First-principles data

NbHfC2 [R-3m, #166], on the lattice of HfZrC2 / r2SCAN meta-GGA (remark: without LO-TO splitting) / highest Γ-point phonon frequency: 635 cm-1
Sc3IF8 [P4/mmm] / r2SCAN meta-GGA (remark: without LO-TO splitting) / highest Γ-point phonon frequency: 619 cm-1
NaCsS [P4/nmm, #129], at 1 GPa / DFT (PBEsol) (remark: without LO-TO splitting) / highest Γ-point phonon frequency: 225 cm-1
SnAuPdSb [P3m1, #156] / r2SCAN meta-GGA (remark: without LO-TO splitting) / highest Γ-point phonon frequency: 179 cm-1
W2NbTa [P4/mmm, #123] / DFT (PBEsol) (remark: without LO-TO splitting) / highest Γ-point phonon frequency: 242 cm-1
Ti2HfCN2 [I4/mmm] / DFT (PBEsol) (remark: without LO-TO splitting) / highest Γ-point phonon frequency: 651 cm-1
NaLi3S2O8 [P-3, #147] / r2SCAN meta-GGA (remark: without LO-TO splitting) / highest Γ-point phonon frequency: 1204 cm-1
AlB2-type NbB2, +2% uniaxial strain along [11-20] / DFT (PBE) (remark: without LO-TO splitting) / highest Γ-point phonon frequency: 773 cm-1
CsTlWO4 [P-1] / r2SCAN meta-GGA (remark: without LO-TO splitting) / highest Γ-point phonon frequency: 925 cm-1
RuNbWTa [F-43m, #216] / DFT (PBEsol) (remark: without LO-TO splitting) / highest Γ-point phonon frequency: 246 cm-1
LuTeI [Pmmn] / r2SCAN+rVV10 (remark: without LO-TO splitting) / highest Γ-point phonon frequency: 153 cm-1
rock-salt ZrC [Fm-3m], at 12 GPa / PET-OMAD-S (machine-learned potential) (remark: without LO-TO splitting) / highest Γ-point phonon frequency: 464 cm-1; vs experiment: ZrC (Fm-3m) at ambient pressure: zone-centre TO phonon 13 THz (zone-centre optical mode, TO and LO not distinguished)
Y3PbC [Pm-3m] / rev-vdW-DF2 (remark: without LO-TO splitting) / highest Γ-point phonon frequency: 410 cm-1
TiOS [P213, #198] / PET-OMAD-S (machine-learned potential) (remark: without LO-TO splitting) / highest Γ-point phonon frequency: 556 cm-1
kotulskite (PdTe) [P63/mmc, #194], at 1 GPa / PET-OMAD-S (machine-learned potential) (remark: without LO-TO splitting) / highest Γ-point phonon frequency: 193 cm-1
MgNaF3 [R3c, #161] / r2SCAN meta-GGA (remark: without LO-TO splitting) / highest Γ-point phonon frequency: 508 cm-1
β-cristobalite SiO2 [I-42d, #122], at 4 GPa / DFT (PBEsol) (remark: without LO-TO splitting) / highest Γ-point phonon frequency: 1059 cm-1; vs experiment: SiO2 (P42/mnm) at ambient pressure: highest zone-centre phonon 966.2 cm⁻¹ (Raman)
cubic perovskite CaCsF3 [Pm-3m, #221] / DFT (PBEsol) (remark: without LO-TO splitting) / highest Γ-point phonon frequency: 367 cm-1
hexagonal close-packed Re / DFT (PBE) (remark: without LO-TO splitting) / highest Γ-point phonon frequency: 112 cm-1
CSi3 [P3m1, #156], +0.5% uniaxial strain along [0001] / Tersoff (force field) (remark: without LO-TO splitting) / highest Γ-point phonon frequency: 851 cm-1
fluorite-type NiSi2, at 8 GPa / r2SCAN meta-GGA (remark: without LO-TO splitting) / highest Γ-point phonon frequency: 363 cm-1
anatase TiO2 [I41/amd] / DFT (PBEsol) (remark: without LO-TO splitting) / highest Γ-point phonon frequency: 620 cm-1; vs experiment: highest zone-centre phonon 639 cm⁻¹ (anatase, powder, Raman)
Al5RhW2 [P4/mmm, #123] / DFT (PBEsol) (remark: without LO-TO splitting) / highest Γ-point phonon frequency: 372 cm-1
NbMo [Cmme] / DFT (PBEsol) (remark: without LO-TO splitting) / highest Γ-point phonon frequency: 251 cm-1